DFT results

NaLiSrSiO4 (space group I-4); optB88-vdW; mean electron effective mass 0.45 m_e
Ni5Pt6 (space group P2/m); r2SCAN; states at Fermi level with spin-orbit coupling 0.89 per eV per atom; cohesive energy with spin-orbit coupling 4.92 eV/atom
TiCo4Al3 (space group I4/mmm); PBEsol; net magnetic moment 0.12 μB/atom
Na2EuMgSb2 (space group Pmc21); r2SCAN+rVV10; net magnetic moment 1.17 μB/atom
TeSeO4 (space group Cc); r2SCAN (remark: signs depend on the cell's orientation); second-harmonic coefficient (d11) 9.67 pm/V; second-harmonic coefficient (d33) -6.64 pm/V; second-harmonic coefficient (d13) -3.76 pm/V; second-harmonic coefficient (d32) 2.67 pm/V; second-harmonic coefficient (d12) -1.87 pm/V; second-harmonic coefficient (d31) -0.35 pm/V
AlTaO4 (space group C2/m); HSE06; volume 11.7 Å³/atom; vs experiment: volume 11.73 Å³/atom (diffraction)
MnCoSb (space group P4/nmm); r2SCAN+SOC; orbital moments (spins along c, Co) 0.047 μB; orbital moments (spins along c, Sb) 0.001 μB; orbital moments (spins along a, Co) 0.037 μB
Ti6PtGa5 (space group Immm); r2SCAN; elastic constant (C44) 102 GPa; elastic constant (C55) 71.4 GPa; elastic constant (C66) 111 GPa
layered hexagonal MgMoN2, elements: metals; r2SCAN; energy of the cheapest swap of two unlike atoms 5.75 eV
ZrHf3C4 (space group Cmmm); BLYP; volume 13.1 Å³/atom
TiMoN2 (space group P-6), with the lattice vectors of ZrMoN2; HSE06; calculated band gap 0.00 eV
Li4Mg2HgTl (space group P-4m2); r2SCAN; resistivity times mean free path along worst axis 15.2 ×10⁻¹⁶ Ω m²